crystal, space group, case, functional, remark, result, experiment
olivine Co₂O₄Si, -, at 300 K, r2SCAN+U, -, "lattice thermal conductivity 6.0 W/(m·K); isotopically pure κph 6.0 W/(m·K); κ_lat (grain size 100 nm) 4.3 W/(m·K); lattice thermal diffusivity 2.1 mm²/s; CV per unit volume 2.80 MJ/(m³ K); anharmonic linewidth/frequency (heat-capacity-weighted, %) 2.1", -
Pmmn CuTe(001) on C2/m Zn2V2O7(110), -, -, r2SCAN+rVV10, this method failed a lab check: work of separation, ideal work of separation (W_sep) 0.27 J m-2, -
orthorhombic B₄H₁₆LiMgRb, Aea2, -, r2SCAN shifted to the HSE06 gap, -, photon energy at which the direct absorption coefficient reaches 1 μm⁻¹ 8.18 eV; calculated absorption edge offset above Eg 0.41 eV; photon energy at which the direct absorption coefficient reaches 10 μm⁻¹ 8.47 eV; direct absorption coefficient at 589 nm 0.00 per μm; ideal solar cell efficiency for a 0.5 μm thick absorber with direct absorption only 0.0 %, -
orthorhombic Al₃Y₂, Cmcm, -, HISS, -, calculated electronic band gap 0.00 eV, -
full-Heusler Fe₂MnSi, -, +1.5% uniaxial strain along [001], PET-OMat-S (machine-learned potential), -, mean atomic volume 10.9 Å³ per atom, unstrained Fe2MnSi (Fm-3m): volume 10.92 Å³/atom (diffraction)
RuV₂, -, "slab model of the (0001) surface, about 13 Å thick ({111} on the underlying cubic axes), with Cr for the outermost V", vdW-DF3-opt2, -, E_vac − EF 4.67 eV, -
rhombohedral SSe₄Zn₅, R3m, "sulfur antisite on the zinc site, site 3a at 0 0 0.6, in the growth that favours it most", r2SCAN with HSE06 band edges, -, formation energy with the Fermi level at midgap 2.40 eV, -
monoclinic C₂₆H₂₈N₄O₂, P2₁/c, at 0.5 GPa, ωB97X, -, calculated electronic band gap 6.82 eV, -
monoclinic BBiO₄Sr, P2₁/c, -, r²SCAN, -, n(O 2p) per atom summed over filled states 5.0; band center ε_2p − E_VBM of occupied O states -2.65 eV, -
tetragonal ClI₅PaRb₂, I4mm, -, r2SCAN+rVV10, -, Cl quadrupolar coupling magnitude 1.37 MHz; Cl NQR frequency ν_NQR (highest line) 0.686 MHz, -
Ba2AgAl3, Cm, -, r²SCAN, -, C11 54.5 GPa; C12 32.5 GPa; C13 22.4 GPa; C22 72.1 GPa; C23 12.1 GPa; C33 48.7 GPa, -
monoclinic Cu₃Ge₂Pd₄, C2/m, -, r²SCAN, -, C11 218 GPa; C12 161 GPa; C13 116 GPa; C22 236 GPa; C23 130 GPa; C33 225 GPa, -
tetragonal CaGa₃Pd₄Sr₂, P4̄m2, -, r²SCAN, -, compression modulus 70 GPa, -
orthorhombic Bi₂K₈Se, Immm, -, r2SCAN+rVV10, -, electron effective mass me* along the a direction 0.15 m_e; me*[010] 0.16 m_e; electron effective mass me* along the c direction 0.18 m_e, -
monoclinic La₄O₇Pd, C2/m, -, r2SCAN + spin-orbit coupling, "The undoped crystal's own electrons and holes change the coefficient by 10 μV/K or more up to 10¹⁸ per cm³ at 600 K and up to 10²⁰ at 900 K, and the second set's often at heavier doping and lower temperature too. Those values, of which some even have their sign reversed, hang on the gap, and on giving electrons and holes the same relaxation time. r2SCAN usually makes a gap too narrow. HSE06 gives these bands a gap of 2.17 eV", "σ/τ in the direction of maximum conductivity at zero doping and T = 600 K 0.056 ×10¹⁸ per Ω m s; σ/τ in the direction of maximum conductivity at zero doping and T = 900 K 0.88 ×10¹⁸ per Ω m s; σ/τ (no doping, second principal direction, T = 600 K) 0.0057 ×10¹⁸ per Ω m s; σ/τ (no doping, second principal direction, T = 900 K) 0.072 ×10¹⁸ per Ω m s; σ3/τ (undoped, 600 K) 0.00067 ×10¹⁸ per Ω m s; σ3/τ (undoped, 900 K) 0.0080 ×10¹⁸ per Ω m s", -
orthorhombic IrRh₅Zr₆, Immm, -, r²SCAN, -, Zr 4d partial density of states at the Fermi level per eV per Zr atom 0.81; Rh 4d partial density of states at the Fermi level per eV per Rh atom 0.58; Ir 5d partial density of states at the Fermi level per eV per Ir atom 0.51, -
RbMgScCl6, P-31c, -, r²SCAN, -, r2SCAN band gap before spin-orbit correction 4.61 eV, -
orthorhombic Cu₄In₃Sn, Pmm2, -, r²SCAN, -, CIELAB lightness L* 89; color coordinate a* -2; color parameter b* 0.00; CIELAB chroma C* 2, -
AsF3, Ama2, -, rev-vdW-DF2, -, strong-absorption onset (α = 10 μm⁻¹) 5.517 eV; reflectance R at λ = 589 nm 6.385 %; n at 589 nm 1.676; extinction coefficient κ (λ = 589 nm) 0.000; n at 193 nm 1.524; extinction coefficient κ (λ = 193 nm) 0.969, -
β-O₃Te, -, copper interstitial, HSE, further charges may be stable, E(+3/+2) - E_VBM 0.61 eV; E_CBM - E(+3/+2) 2.32 eV; E(+2/+1) - E_VBM 2.59 eV; E_CBM - E(+2/+1) 0.34 eV, -
tetragonal Au₂GaGeLa, P4/nmm, -, r²SCAN, -, average atomic basin volume of lanthanum from Bader analysis 22.3 Å^3; average atomic basin volume of gold from Bader analysis 24.1 Å^3; average atomic basin volume of gallium from Bader analysis 15.8 Å^3; average atomic basin volume of germanium from Bader analysis 17.8 Å^3, -
rhombohedral Bi(0001) on a tetragonal SnO(001) substrate, -, -, r2SCAN+rVV10, -, shortest nearest-neighbour distance across the interface 3.61 angstrom; interface dipole Δ 0.07 eV, -
cubic Al₃GaSb₄, P4̄3m, "Al 2p level, reference: aluminium, in space group 225", r²SCAN, -, core-level binding energy referenced to the VBM 72.86 eV; core-level shift 0.16 eV; core-level binding energy shift due to initial-state effects -0.20 eV; screening contribution to the core-level shift 0.36 eV, -
tetragonal BiClO, P4/nmm, "vanadium replacing bismuth, in the growth that favours it most", r2SCAN+rVV10 with HSE06 band edges, -, formation energy with the Fermi level at midgap 1.34 eV, -